Simulation summary

r²SCAN gives Ni₃Ge (space group #225) an unscreened plasma frequency of 6.08 eV, a root-mean-square Fermi velocity of 4.88 ×10⁵ m/s and a bulk resistivity × electron mean free path of 6.55 ×10⁻¹⁶ Ω m².
PBE+D3 predicts that GdPd3 (space group Pm-3m) has a volume of 17.1 Å³/atom. As measured, GdPd3 (Pm-3m) has a volume of 16.98 Å³/atom (diffraction).